PBE gives InPd9 (space group No. 5) a volume of 15.8 Å³ per atom.
r2SCAN gives LiMg2IO6 (space group R3) a volume of 10.7 Å³ per atom.
r2SCAN+U predicts that GaFeLi2O4 (space group No. 10) has a volume of 9.0 Å³ per atom.
r2SCAN predicts that OsYGe (space group No. 129) has a volume of 20.0 Å³ per atom.
In experiments on Mg2BaSb2 (P-3m1), the volume is 31.92 Å³/atom (diffraction). LDA gives Mg2BaSb2 (space group No. 164) a volume of 30.6 Å³ per atom.
Experimentally, unstrained LiPN2 (I-42d) has a volume of 9.31 Å³/atom (diffraction). PBEsol predicts that LiPN2 (space group No. 122) (uniaxially strained by +2% along [100]) has a volume of 9.4 Å³ per atom.
Experiment gives unstrained InP (F-43m) a volume of 25.27 Å³/atom (diffraction). PET-OMat-S (machine-learned potential) gives zinc-blende InP (space group F-43m) (+1% biaxial strain in the (111) plane) a volume of 26.8 Å³ per atom.
When CaF2 (Fm-3m) is measured, the volume is 13.59 Å³/atom (diffraction). LDA predicts that CaF2 (space group Fm-3m) has a volume of 12.5 Å³ per atom.
r2SCAN gives IrYP (space group No. 198) a volume of 19.1 Å³ per atom.
As measured, unstrained SiO2 (P3121) has a volume of 12.62 Å³/atom (diffraction). PBEsol predicts that β-cristobalite silicon dioxide (space group No. 122) (ε_biax = -4.5% in the (110) plane) has a volume of 13.9 Å³ per atom.
PET-OMat-S (machine-learned potential) predicts that Co2YSi2 (space group No. 139) has a volume of 14.6 Å³ per atom.
Experiment gives unstrained ZnSe (F-43m) a volume of 22.55 Å³/atom (diffraction). PET-MAD-S 1.6 (machine-learned potential) predicts that zinc(II) selenide (ε_biax = +0.75% in the (001) plane) has a volume of 22.9 Å³ per atom.
WC gives hexagonal niobium diboride (uniaxially strained by -1% along [0001]) a volume of 9.1 Å³ per atom.
HSE06 predicts that CdClF (space group No. 129) has a volume of 18.5 Å³ per atom.
LDA predicts that D022 titanium trialuminide (uniaxially strained by +1.6% along [001]) has a volume of 15.2 Å³ per atom.
Measurements on SiC (R3m) find a volume of 10.33 Å³/atom (diffraction). PET-OMAD-S (machine-learned potential) gives SiC (space group P3m1) a volume of 10.3 Å³ per atom.